Calculations on AsPoBr (No. 156) with r²SCAN+rVV10 yield a calculated electronic band gap of 0.31 eV.

Calculations on Zr3Fe3GaGe2 (No. 189) with r²SCAN yield a plasma frequency ω_p of 1.97 eV, a r.m.s. Fermi speed of 1.92 ×10⁵ m/s, a ρ·λ of 26.1 ×10⁻¹⁶ Ω m², a ħω_p,min of 1.86 eV, an ω_p,max of 2.17 eV and a resistivity scaling figure of merit ρλ for the best axis of 21.2 ×10⁻¹⁶ Ω m².

With GGA-PBEsol, we obtain for FeCuO (P4/nmm) (remark: not the ground state; without LO-TO splitting) a highest phonon wavenumber at q = 0 (without LO–TO splitting) of 465 1/cm.

With r²SCAN, we obtain for indium at the lanthanum position (In_La) in a-La40O60 (site-averaged) (remark: the same calculation in HSE06 failed its lab check; a learned potential made the glass) an ε(+/0) − E_v of 0.04 eV, an ε(0/−) − E_v of 2.79 eV, an ε(−/2−) − E_v of 2.26 eV and an ε(0/2−) − E_v of 2.52 eV.

Calculations on ScSb3S6 (No. 11) with r²SCAN+rVV10 yield an average volume per atom of 23.4 Å³ per atom.

With r²SCAN, we obtain for TiNb2Sn (P42/mmc) a heat of formation of -0.25 eV atom⁻¹.

With MACE-MPA-0 (machine-learned potential), we obtain for zirconium monosulfide (No. 129) ([100] axis strained uniaxially by -2%) an average volume per atom of 18.0 Å³ per atom. When unstrained ZrS (P4/nmm) is measured, the volume is 19.88 Å³/atom (diffraction).

With r²SCAN+rVV10 with HSE06 band edges, we obtain for Co on Cd's site in CdS (P63mc) (site 2a at 0 0 0) (remark: further charges may be stable) a no. of unpaired electrons for defect charge +1 of 4 and a no. of unpaired electrons for defect charge 0 of 3.

With r²SCAN, we obtain for Gd3Au4Al2 (C2/m) an aluminum 3p occupation number per atom of 2.5 and a barycentre of the filled part of the Al 3p band referenced to the Fermi energy of -2.81 eV.

Calculations on an oxygen-site vacancy (V_O) in KNaSmTaO5 (No. 129) (Wyckoff 8j, x = 0.02, y = 0.02, z = 0.67) with DD-RSH-CAM (remark: further charges may be stable; 4f levels left out) yield an ε(2+/0) − E_v of 5.39 eV and an E_c − ε(2+/0) of 1.52 eV.

With r²SCAN+rVV10, we obtain for Fm-3m LiBr(100) on Pm-3m BaSnO3(100) a work of separation per unit area of 0.642 J/m², a minimum distance across the interface d_min of 2.02 Å and an interface dipole Δ of 1.08 eV.

Calculations on BaAu2F8 (I422) with r²SCAN yield a calculated smallest direct gap of 2.93 eV and a calculated E_g (with SOC) of 2.78 eV.

With r²SCAN, we obtain for Ba3Ca2 (No. 63) a K_0 of 11 GPa.

With r²SCAN, we obtain for CuTaO3 (No. 62) a calculated smallest direct gap of 1.03 eV and a calculated E_g (with SOC) of 0.86 eV. Experiment gives CuTaO3 (R-3c) a band gap of 2.23 eV (powder, diffuse reflectance).

With r²SCAN, we obtain for AgCuOsCl6 (No. 163) an energy above the hull (EAH) of 34 meV atom⁻¹, a cohesive energy of 3.15 eV atom⁻¹, a density ρ of 4.88 g/cm³ and an energy of formation including the spin-orbit interaction of -0.636 eV atom⁻¹.

With r²SCAN, we obtain for Gd2GaGe (No. 38) a net magnetization of 3.81 μB/atom.